Computed values

According to DFT (r2SCAN), monoclinic SnPO$_4$ (#14) has an average volume per atom of 13.4 Å^3/atom.
According to r2SCAN+D3(BJ), orthorhombic AtIBr$_2$ (#36) (P = 4 GPa) has an average volume per atom of 31.8 Å^3/atom.
At the DFT (r2SCAN) level, tetragonal BaPd$_6$As$_2$ (#123) shows an average volume per atom of 19.1 Å^3/atom.
In the lab, NaBa2Ni3O6 (Fmmm) shows a volume of 13.98 Å³/atom (diffraction). According to r2SCAN+U, monoclinic NaBa$_2$Ni$_3$O$_6$ (#12) has an average volume per atom of 13.9 Å^3/atom.
According to DFT (r2SCAN), rhombohedral Li$_2$PaPt$_2$ (#166) has an average volume per atom of 17.2 Å^3/atom.
At the HSE06+D3 level, rhombohedral Ti$_2$PTe$_2$ (#166) shows an average volume per atom of 20.0 Å^3/atom.
According to DFT-PBEsol, tetragonal Sc$_2$Al$_3$ (#83) has an average volume per atom of 18.3 Å^3/atom.
At the TM level, LaIrGeN (P4/nmm) shows an average volume per atom of 17.2 Å^3/atom.
At the hybrid DFT (HSE06) level, monoclinic V$_8$CrMo (#12) (remark: doubtful: it relaxed to a cell whose proportions differ from the given one's by over 8%) shows an average volume per atom of 13.1 Å^3/atom.
At the DFT (r2SCAN) level, orthorhombic Ba$_3$PtAu (#65) shows an average volume per atom of 38.9 Å^3/atom.
At the PET-OMat-S (machine-learned potential) level, Lu3O (P63/mcm) (+1.6% biaxial strain in the (10-10) plane) shows an average volume per atom of 22.1 Å^3/atom.
At the DFT (r2SCAN) level, tetragonal CrAlP (#107) shows an average volume per atom of 12.2 Å^3/atom.
When C6H10Cu4I4N8S2 (P-1) is measured, the volume is 14.90 Å³/atom (100 K, diffraction). At the r2SCAN+rVV10 level, triclinic C$_6$H$_{10}$Cu$_4$I$_4$N$_8$S$_2$ (#2) shows an average volume per atom of 14.3 Å^3/atom.
According to optB86b-vdW, tetragonal Ni$_5$InTe (#123) has an average volume per atom of 14.1 Å^3/atom.
According to DFT (r2SCAN), antiperovskite Ni$_3$ZnC has an average volume per atom of 10.4 Å^3/atom.
At the r2SCAN+rVV10 level, rhombohedral Y$_2$Zr$_2$O$_6$ClF (#166) shows an average volume per atom of 13.6 Å^3/atom.